TiIrRhGa (#119)
functional: AM05
V/N: 14 Å³ per atom

Zr4RhFe (I422)
functional: DFT-PBEsol
V/N: 19 Å³ per atom

LiFeSe2 (I-42d)
functional: MACE-MPA-0 (machine-learned potential)
remark: not the ground state
V/N: 23 Å³ per atom

PrLuSe3 (Cmcm)
functional: hybrid DFT (HSE06)
V/N: 26 Å³ per atom
measured: volume = 25.67 Å³/atom (193 K, diffraction)